Simulation summary

CaZnF₄ in I4₁/a was studied in GGA-PBE, where its ρ equals 3.76 g/cm³, its ΔE vs. competing phases equals 2 meV per atom and its cohesive energy per atom equals 4.38 eV per atom.
Within r²SCAN, PrZn₂ in Imma is found to have a heat of formation of -0.40 eV per atom.
cubic KZnF₃ (at 3 GPa) was studied in GGA-PBEsol, where its isotropic Poisson ratio (VRH) equals 0.314, its longitudinal acoustic velocity (polycrystalline average) equals 5.971 km/s, its transverse acoustic velocity vT in polycrystalline form equals 3.110 km/s and its θD from elastic constants equals 441.6 K. When KZnF3 (Pm-3m) at ambient pressure is measured, the Debye temperature is 438 K (295 K, from elastic constants, VRH average of room-temperature elastic constants of Rousseau et al.). When KZnF3 (cubic perovskite, Pm-3m) at ambient pressure is measured, the Poisson's ratio is 0.289 (295 K, Hill average of measured single-crystal elastic constants, ultrasonic pulse) and the longitudinal speed of sound is 5.733 km/s (295 K, isotropic Hill average of measured single-crystal elastic constants, ultrasonic pulse). When KZnF3 (perovskite, Pm-3m) at ambient pressure is measured, the transverse speed of sound is 3.121 km/s (295 K, Hill average of measured single-crystal constants, ultrasonic pulse).
Within HSE06@PBE, BeCdSSe in P3m1 is found to have a computed direct band gap of 1.966 eV.
Within r2SCAN+rVV10, CsSr2Cl5 in I-4m2 is found to have a heat of formation of -2.60 eV per atom.
Sr₂HfZrO₆ in P2₁/c was studied in r²SCAN, where its ρ equals 6.52 g/cm³, its ΔE vs. competing phases equals 0 meV per atom and its cohesive energy per atom equals 6.89 eV per atom.
Within r²SCAN, Na₂LiVO₄ in I4̄2m is found to have a ρ of 2.65 g/cm³, a ΔE vs. competing phases of 58 meV per atom and a cohesive energy per atom of 4.83 eV per atom.
ScTiRu₂ in P4/mmm was studied in GGA-PBE, where its density of states N(E) averaged over approximately EF ± 0.4 eV equals 0.527 states/eV per atom.
Within LDA, ordered Hf₀.₅Zr₀.₅C in P4/mmm (remark: doubtful: it includes the strain energy of another functional's geometry) is found to have an E_mix (ref. ZrC and HfC, both Fm3̄m) of 5.587 meV per atom.
Within PET-OMAD-S (machine-learned potential), chalcopyrite LiGaTe2 in I-42d (at 1 GPa) is found to have a C44 of 18.58 GPa, an isotropic Poisson ratio (VRH) of 0.328, a longitudinal acoustic velocity (polycrystalline average) of 3.240 km/s, a transverse acoustic velocity vT in polycrystalline form of 1.641 km/s and a θD from elastic constants of 179.6 K.
VNi3Be4 in P4/mmm was studied in r²SCAN, where its ρ equals 5.81 g/cm³, its cohesive energy per atom equals 4.52 eV per atom and its density of states at the Fermi level equals 0.41 per eV per atom.
zinc-blende AlP in F-43m (+1% biaxial strain in the (001) plane) was studied in RPBE, where its atomic volume equals 21.6 Å^3/atom.